In the lab, HgSb4S8 (C2/c) shows a volume of 24.06 Å³/atom (diffraction). vdW-DF-cx predicts that livingstonite (HgSb₄S₈) has a volume of 23 Å³/atom.

r2SCAN meta-GGA predicts that monoclinic CeSrGe₂O₇ (space group #5) has a volume of 15 Å³/atom.

r2SCAN meta-GGA gives Sc2RuRh (space group P4/mmm) a volume of 16 Å³/atom.

r2SCAN+U gives triclinic NpAg₂SrBr₈ (space group #2) a volume of 34 Å³/atom.